Y2Fe17 (space group R-3m) by GGA-PBEsol → lattice parameter a 8.216 Å, c lattice constant 12.09 Å, ρ 7.945 g/cm3, average nearest-neighbor distance 2.418 Å [experiment: a = 8.5, c = 12.429 Å (10 K, neutron powder diffraction); Y2Fe17 (Th2Ni17 type, P63/mmc): density 7.266 g/cm³ (X-ray density)]
α-K2Hg3Sn2S8 by HSE06+D3 → lattice parameter a 19.393 Å, lattice parameter b 9.778 Å, c lattice constant 8.275 Å [experiment: a = 19.563, b = 9.853, c = 8.467 Å (single crystal, single-crystal X-ray diffraction, on the paper's own axes)]